Calculated properties

Calculations on the orthorhombic KNbO3(010)/cubic GaAs(110) interface with r2SCAN+rVV10 with HSE06 band edges yield a valence band offset of KNbO3 with respect to GaAs of -3.49 eV and a conduction band offset of KNbO3 with respect to GaAs of -1.50 eV.
With DFT-r2SCAN, we obtain for L21 LaCu2In an average linear thermal expansion coefficient at 100 K of 19.8 ppm/°C, an average linear thermal expansion coefficient at 200 K of 22.0 ppm/°C, an average linear thermal expansion coefficient at 300 K of 22.0 ppm/°C, an average linear thermal expansion coefficient at 400 K of 23.0 ppm/°C, an average linear thermal expansion coefficient at 500 K of 23.0 ppm/°C and an average linear thermal expansion coefficient at 700 K of 23.0 ppm/°C.
Calculations on the 193Ir nuclear gamma resonance (NGR) spectrum of orthorhombic MgNiIr (space group Imma) with DFT-r2SCAN yield an Ir Mössbauer shift δ (w.r.t. Ir metal) of 1.39 mm/s.
With r2SCAN+U, we obtain for perovskite DyVO3 a mean on-site interatomic force constant (IFC) for Dy of 226 N/m, a mean on-site interatomic force constant (IFC) for V of 335 N/m and a mean on-site interatomic force constant (IFC) for O of 199 N/m.
Calculations on monoclinic TlCa2PuBr8 (space group P2/m) with r2SCAN+U yield a computed E_g (direct) of 1.63 eV and a computed band gap including spin-orbit coupling of 1.68 eV.
Calculations on orthorhombic Rh8GeSb2 (space group Immm) with DFT-HSE06 yield a computed band gap including spin-orbit coupling of 0.00 eV.
Calculations on 1T-hafnium diselenide (space group P-3m1) with HSE06+D3(BJ) yield a computed band-gap energy of 1.16 eV. In experiments on it, the band gap is 1.13 eV (1T octahedral layered).
Calculations on hexagonal CaRh2Si (space group P63/mmc) with DFT-r2SCAN yield an Im ε_inter at ħω = 3 eV of 8.0 and an Im ε_inter at ħω = 5 eV of 4.9.
Calculations on YCuZn (space group P-6m2) with DFT-r2SCAN yield an enthalpy of formation of -0.33 eV per atom.
With DFT-HSE06, we obtain for CdBe4S3Te2 (space group Imm2) a computed band-gap energy of 1.65 eV.
With DFT-r2SCAN, we obtain for tetragonal La3In (space group I4/mmm) an average Bader charge of La of 0.53 e and an average Bader charge of In of -1.60 e.
Calculations on rhombohedral K2YScO4 (space group R-3m) (temperature: 300) with DFT-r2SCAN yield a r2SCAN BTE lattice thermal conductivity along c at 300 K of 3.19 W/m-K.
With r2SCAN+U, we obtain for MnTi2(PO4)3 (space group R-3c) an effective mass of electrons of 10.00 m_0.
With DFT-r2SCAN, we obtain for orthorhombic YAl2Sn2 (space group Cmcm) a D(E_F) with spin-orbit interaction of 0.42 per eV per atom.
Calculations on tetragonal SrN2 (strontium diazenide) (space group P42/mnm) with DFT-r2SCAN yield an effective hole mass parallel to the ab plane of 1.6 m_0 and a m_h* (∥ c) of 3.8 m_0.
With DFT-HSE06, we obtain for wurtsalt ZnZrN2 (space group P3m1) a computed band-gap energy of 3.25 eV.